{"compound": "TiTaReAg", "space_group": "P4/nmm", "method": "r2SCAN", "V/N [Å³/atom]": 16}
{"compound": "Cs2HgAsI6", "space_group": "Fm-3m", "method": "r2SCAN+rVV10", "V/N [Å³/atom]": 41}
{"compound": "C12H8Cl2MnN4", "space_group": "P2_1/c", "method": "r2SCAN+rVV10", "V/N [Å³/atom]": 12}
{"compound": "elpasolite Cs2NaLuCl6", "space_group": "Fm-3m", "method": "r2SCAN+rVV10", "V/N [Å³/atom]": 29}
{"compound": "Mg2W3Si4", "space_group": "P21/c", "method": "r2SCAN", "V/N [Å³/atom]": 15}
{"compound": "Y2ScMg", "space_group": "P4/mmm", "method": "r2SCAN", "V/N [Å³/atom]": 29}
{"compound": "Rb3ReO4", "space_group": "Imm2", "system": "-1.2% uniaxial strain along [001]", "method": "r2SCAN", "V/N [Å³/atom]": 22}
{"compound": "CaHOBr", "space_group": "P6_3mc", "method": "LDA", "V/N [Å³/atom]": 16}
{"compound": "Ti6Al3C2N", "space_group": "Cm", "method": "r2SCAN", "V/N [Å³/atom]": 14}
{"compound": "TlHgCl3", "space_group": "Pnma", "method": "revPBE", "remark": "it relaxed far from the starting structure", "V/N [Å³/atom]": 44}
{"compound": "Tl2Hg2PdCl8", "space_group": "C2/m", "method": "r2SCAN+rVV10", "V/N [Å³/atom]": 26, "measured": "volume 27.05 Å³/atom (diffraction)"}
{"compound": "Fe3Al", "space_group": "I4/mmm", "system": "-1% (001) biaxial strain", "method": "SevenNet-l3i5 (machine-learned potential)", "V/N [Å³/atom]": 12}
{"compound": "LaAlTeSe", "space_group": "Pm", "system": "uniaxial [010] strain of -0.75%", "method": "PET-MAD-S 1.6+D3(BJ) (machine-learned potential)", "V/N [Å³/atom]": 27}
{"compound": "Sn2GeSi", "space_group": "I-42d", "method": "HSE06", "V/N [Å³/atom]": 28}
{"compound": "HfTiS4", "space_group": "P-3m1", "system": "SL with (m, n) = (1, 1)", "method": "rVV10", "V/N [Å³/atom]": 21}
{"compound": "NiCO3", "space_group": "Pna2_1", "method": "r2SCAN+U", "V/N [Å³/atom]": 10, "measured": "NiCO3 (R-3c): volume 8.98 Å³/atom (diffraction)"}
{"compound": "Pb2HfTiO6", "space_group": "Imm2", "system": "at 4 GPa", "method": "PBEsol", "V/N [Å³/atom]": 14}
{"compound": "V4NiGaC2", "space_group": "P-6m2", "method": "r2SCAN", "V/N [Å³/atom]": 11}
{"compound": "AlGaB4", "space_group": "Immm", "method": "AM05", "V/N [Å³/atom]": 9}
{"compound": "LuHfNbO6", "space_group": "P-31c", "method": "r2SCAN", "V/N [Å³/atom]": 13}
{"compound": "ScSbS3", "space_group": "Pnma", "method": "HSE06+D3", "V/N [Å³/atom]": 22}
{"compound": "PrMg3Ru", "space_group": "P2_1/m", "system": "spin polarization neglected", "method": "r2SCAN", "V/N [Å³/atom]": 23}
{"compound": "Sc10Ge3Te3", "space_group": "P-62m", "method": "r2SCAN", "V/N [Å³/atom]": 21}
{"compound": "Zr2OSe3", "space_group": "P2_1/m", "method": "r2SCAN+rVV10", "V/N [Å³/atom]": 22}